{"compound": "Ag2MgGeS4", "space_group": "I-42m", "method": "DD-RSH-CAM with spin-orbit coupling", "calculated Eg^dir − Eg (DD-RSH-CAM) [eV]": 0.00}
{"compound": "LaRhH3", "space_group": "Pm-3m", "method": "DFT (PBEsol)", "resistivity of a square wire of width 8 nm at 300 K [uOhm cm]": 20.6}
{"compound": "NaIrAsO6", "space_group": "P312", "method": "r2SCAN meta-GGA", "density [g/cm^3]": 5.81, "energy above the lowest-energy combination of other phases [meV atom⁻¹]": 56, "E_coh [eV per atom]": 4.29}
{"compound": "CuHg2AsSe4", "space_group": "Cmc2_1", "method": "r²SCAN+rVV10", "mean atomic volume [A^3/atom]": 25.1}
{"compound": "Co4OBr6", "space_group": "F-43m", "method": "r²SCAN+U", "net magnetization [Bohr magnetons per atom]": 0.00}
{"compound": "Ge2SiTe3", "space_group": "P3m1", "method": "r2SCAN meta-GGA", "density [g/cm^3]": 5.67, "E_coh [eV per atom]": 3.14}
{"compound": "cubic Ca2Si", "method": "DFT (PBEsol)", "density [g/cm^3]": 2.011, "mean nearest-neighbor separation [Å]": 3.073, "lattice constant a [Å]": 7.097, "average distance from the Ca site to its 4 nearest neighbors [Å]": 3.073, "observed": "Ca2Si (PbCl2 type, Pnma): density 2.17 g/cm³"}
{"compound": "β-KBH4", "method": "r2SCAN meta-GGA", "mean atomic volume [A^3/atom]": 12.0, "observed": "volume 12.01 Å³/atom (diffraction)"}
{"compound": "RbLi2AcF6", "space_group": "P4/mmm", "system": "temperature: 300", "method": "PET-MAD, anharmonic (SCPH), on a structure that the potential relaxed and DFT didn't", "static ω_min in the supercell (SCPH, ML potential, T = 300 K) [cm⁻¹]": -36, "lowest cell-doubling ω_static (SCPH, 300 K, MLIP) [cm⁻¹]": -36, "lowest static optical phonon frequency at Γ, if that mode is polar (SCPH, ML potential, 300 K) [cm⁻¹]": 68, "anharmonicity measure σ^A at 300 K (SCPH, MLIP)": 0.36}
{"compound": "CsCl-type CoGa", "method": "WC", "DOS within ~0.2 eV of EF [states/eV per atom]": 0.596, "mean Fermi speed [10⁵ m/s]": 2.759, "unscreened plasma energy averaged over polarisation directions [eV]": 4.251, "orientation-averaged ρλ product [10⁻¹⁶ Ω m²]": 13.78}
{"compound": "PbCdSe2", "space_group": "R-3m", "method": "r2SCAN meta-GGA", "calculated band-gap energy [eV]": 0.72}
{"compound": "sodium-doped SnS with a dopant concentration of 10^19.7 cm⁻³, annealed at 350 °C after growth at 380 °C, an anion share of 1 and a hydrogen partial pressure of 10^−4 bar", "method": "VASP (PBEsol)", "remark": "hydrogen from H2 or its compound with the anion, whichever gives it the lower chemical potential; in holes, at the solubility limit", "common logarithm of the doping limit per cubic centimetre": 20.27}
{"compound": "Zr3GeO7", "space_group": "R3m", "method": "r2SCAN meta-GGA", "E_f [eV per atom]": -3.17}
{"compound": "HfSiC2", "space_group": "P6_3mc", "method": "RPBE", "calculated band-gap energy [eV]": 1.08}
{"compound": "Ca4Ir7As6", "space_group": "Im-3m", "method": "r2SCAN meta-GGA", "mean atomic volume [A^3/atom]": 17.1}
{"compound": "Hf2Sn2S7Se", "space_group": "Cm", "method": "DFT (PBEsol)", "remark": "doubtful: the gap is so narrow that the bands may be inverted", "reciprocal of the direction-averaged inverse hole effective mass [m_0]": 0.335}